DFT results

[r²SCAN+rVV10] NaSrI2Br (P21/m, No. 11): sodium electric field gradient (V_zz) = 0.137 ×10²¹ V/m², (V_xx − V_yy)/V_zz at the Na site = 0.22, modulus of the sodium nuclear quadrupole coupling e²Qq/h = 0.345 MHz, maximum sodium nuclear quadrupole resonance (NQR) frequency = 0.174 MHz, strontium electric field gradient (V_zz) = 2.17 ×10²¹ V/m², (V_xx − V_yy)/V_zz at the Sr site = 0.43
[LDA] Ca2ScNbO6 (Fm-3m, No. 225): formation energy per atom = -3.39 eV atom⁻¹
[r²SCAN] PdSbAs (P213, No. 198): plasma frequency = 2.51 eV, v_F,rms = 4.45 ×10⁵ m/s, ρ_0 × λ = 36.9 ×10⁻¹⁶ Ω m²
[PET-OMat-S (machine-learned potential)] NbCo7 (Fm-3m, No. 225): mean atomic volume = 11.6 Å³ per atom
[PBE0] NiTa2O6 (nickel tantalate) (P42/mnm, No. 136): spin moment at the Ni site = 1.73 μB [measured: ordered moment 1.93 μB (for Ni, at 2 K, by neutron diffraction, on a powder)]
[r²SCAN+rVV10 with HSE06 band edges] tetragonal La2O2Te (101)/tetragonal OsAl2 (101) heterointerface: hole barrier from the film into the substrate = -1.34 eV, electron barrier from the substrate into the film = 0.24 eV
[r²SCAN with HSE06 band edges] Ba2MgB6O12 (R-3, No. 148), nitrogen atom occupying an oxygen lattice site, 18f site at (0.05, 0.22, 0.41): zero-phonon line for electron capture in charge state 0 = 4.63 eV, Franck–Condon shift for electron capture at charge 0 = 1.50 eV, mean phonon energy of the q → q − 1 electron-capture transition with q = 0 = 104 meV, lower limit of the Huang-Rhys parameter for electron capture at q = 0 = 14.4, classical electron capture barrier ΔE_b (initial charge 0) = 1.63 eV, free-to-bound emission peak (radiative electron capture, initial q = 0) = 3.13 eV
[r²SCAN] Ce2NiO2Se2 (P-4m2, No. 115): mean atomic volume = 17.8 Å³ per atom
[r²SCAN] Ba2ZnSn (Fm-3m, No. 225): average partial charge on barium by Bader partitioning = 1.17 e, average partial charge on zinc by Bader partitioning = -0.59 e, average partial charge on tin by Bader partitioning = -1.75 e
[GGA-PBEsol] Mn3Pt5 (Cmmm, No. 65): current-weighted electron mean free path at room temperature = 17 nm, current spin polarization (majority spin positive) = 49 %
[r²SCAN] LiTaO2 (P63/mmc): pressure coefficient of the band gap dE_g/dP = 4.7 meV/GPa, calculated band gap volume deformation potential = -0.78 eV, calculated logarithmic volume derivative of the minimum direct bandgap = -0.78 eV, bulk modulus = 165 GPa
[r²SCAN + SOC] Cu2ZnSnTeSe3 (Cm, No. 8), hole transport (remark: The undoped crystal's own electrons and holes change the coefficient by 10 μV/K or more up to 10¹⁹ per cm³ at 300 K, up to 10²⁰ at 600 K and up to 10²⁰ at 900 K, and the second set's often at heavier doping and lower temperature too. Those values, of which some even have their sign reversed, hang on the overlap, and on giving electrons and holes the same relaxation time. r2SCAN can close a real gap. HSE06 gives these bands a gap of 0.48 eV): thermopower at 600 K for a doping level of 1e+18 cm⁻³ = -40 μV K⁻¹, thermopower at 600 K for a doping level of 1e+19 cm⁻³ = -7 μV K⁻¹, thermopower at 600 K for a doping level of 1e+20 cm⁻³ = 155 μV K⁻¹, thermopower at 600 K for a doping level of 1e+21 cm⁻³ = 104 μV K⁻¹
[r²SCAN] Ba5Au2Zn (I4/mcm, No. 140): Zn magnetic moment = 0.23 μB
[r²SCAN] Y2Al3Si (Pmm2, No. 25): plasma frequency = 3.58 eV, v_F,rms = 5.24 ×10⁵ m/s, ρ_0 × λ = 22.0 ×10⁻¹⁶ Ω m², lowest plasma frequency ω_p = 2.99 eV, maximum plasma energy ħω_p = 3.96 eV, resistivity × MFP along the best axis = 18.5 ×10⁻¹⁶ Ω m²
[r²SCAN] cubic lanthanum oxide (Ia-3, No. 206), neutral lanthanum monovacancy, Wyckoff 24d, x = 0.28, y = 0, z = 0.25, lanthanum-rich growth: unrelaxed defect formation energy = 15.08 eV, change in total magnetic moment = 1 μB
[r²SCAN] Ti10CoSnSb4 (I422): formation energy per atom = -0.51 eV atom⁻¹
[r²SCAN with HSE06 band edges] ilmenite-type zinc metatitanate, interstitial oxygen: zero-phonon line for electron capture in charge state +1 = 3.66 eV
[r²SCAN] RuNi6Pd2 (Immm, No. 71) (remark: doubtful): formation energy per atom = 0.06 eV atom⁻¹
[r²SCAN+rVV10] KAuSe2 (P4/mbm, No. 127), (100)-oriented surface: surface ionization potential (IP) = 5.55 eV
[LDA] CrMn2Ni (Fm-3m) (remark: doubtful): formation energy per atom = 0.13 eV atom⁻¹
[r²SCAN] La5NiZn2 (Pbam, No. 55): lanthanum 5d density of states at the Fermi energy per eV per lanthanum atom = 0.89, lanthanum 4f density of states at the Fermi energy per eV per lanthanum atom = 0.090, nickel 3d density of states at the Fermi energy per eV per nickel atom = 0.16, zinc 3d density of states at the Fermi energy per eV per zinc atom = 0.011
[r²SCAN+rVV10] CuC6O6S2F4·6H2O (P-1, No. 2): density of states effective mass for electrons = 12 m_e, 300 K effective density of conduction-band states N_C = 1.1e+21 per cm³, energy offset of the next same-spin conduction band = 1.60 eV, energy separation to the opposite-spin conduction band minimum = 1.63 eV, valence band DOS mass = 15 m_e, valence band effective density of states N_v at room temperature = 1.4e+21 per cm³
[r²SCAN+rVV10 with HSE06 band edges] AsP5 (Cm, No. 8), silicon atom occupying a phosphorus lattice site, Wyck. 2a, frac. coords. 0.6 0 0.7: (1-/0) charge transition level above the VBM = 0.05 eV, (1-/0) charge transition level below the CBM = 0.72 eV
[HISS] ordered InSe0.5S0.5, 2D slab: ionization potential (IP) = 6.94 eV